Simulation summary

InMgLiO₃ [Imm2, #44] was studied in hybrid DFT (HSE06), where its calculated least direct gap equals 4.52 eV and its calculated band gap with spin-orbit coupling equals 4.21 eV.
MoW₃Se₈ [P-6m2, #187] was studied in hybrid DFT (HSE06), where its calculated least direct gap equals 1.64 eV.
When LaRhO3 (Pnma) is measured, the band gap is 1.35 eV. LaRhO3 [Pnma] (on the r2SCAN structure) was studied in HISS, where its calculated least direct gap equals 3.12 eV.
In the lab, Cu8SiS6 (phase matching PDF 00-039-1198, Pmn21) shows a band gap of 1.84 eV (film, photoluminescence). Cu₈SiS₆ [Pmn2₁, #31] was studied in hybrid DFT (HSE06), where its calculated least direct gap equals 1.99 eV and its calculated band gap with spin-orbit coupling equals 1.97 eV.
UTl₂F₈ [I4/mmm, #139] was studied in hybrid DFT (HSE06), where its calculated least direct gap equals 2.79 eV, its calculated band gap with spin-orbit coupling equals 2.49 eV and its calculated least direct gap with spin-orbit coupling equals 2.59 eV.
Pd₂P₂O₇ [C2/m, #12] was studied in hybrid DFT (HSE06), where its calculated least direct gap equals 2.77 eV and its calculated band gap with spin-orbit coupling equals 2.77 eV.
GaZnTe₂I [C222₁, #20] was studied in hybrid DFT (HSE06), where its calculated least direct gap equals 1.89 eV and its calculated band gap with spin-orbit coupling equals 1.61 eV.
Within hybrid DFT (HSE06), RhZn₂O₄ [P4₁22, #91] is found to have a calculated least direct gap of 1.29 eV.
Al₂InN₃ [P6₃mc, #186] was studied in hybrid DFT (HSE06), where its calculated least direct gap equals 2.47 eV and its calculated band gap with spin-orbit coupling equals 2.46 eV.
Within hybrid DFT (HSE06), TlNpBr6 [C2/m] is found to have a calculated least direct gap of 1.86 eV.
Within hybrid DFT (HSE06), ZnLiRbO₂ [I-4m2, #119] is found to have a calculated least direct gap of 4.03 eV and a calculated band gap with spin-orbit coupling of 3.93 eV.
Mo₂Mg₄O₉ [P-3c1, #165] was studied in hybrid DFT (HSE06), where its calculated least direct gap equals 1.53 eV, its calculated band gap with spin-orbit coupling equals 1.46 eV and its density equals 4.61 g/cm³.
Within hybrid DFT (HSE06), TeSe₅ [C2, #5] is found to have a calculated least direct gap of 1.49 eV.
In₂CoO₄ [Fd-3m, #227] was studied in hybrid DFT (HSE06), where its calculated least direct gap equals 2.44 eV.
Within hybrid DFT (HSE06), Rb2ScNpTe4 [P2/m] is found to have a calculated least direct gap of 1.40 eV.
TiPb₂CsCl₈ [P-1, #2] was studied in hybrid DFT (HSE06), where its calculated least direct gap equals 2.69 eV and its calculated band gap with spin-orbit coupling equals 2.54 eV.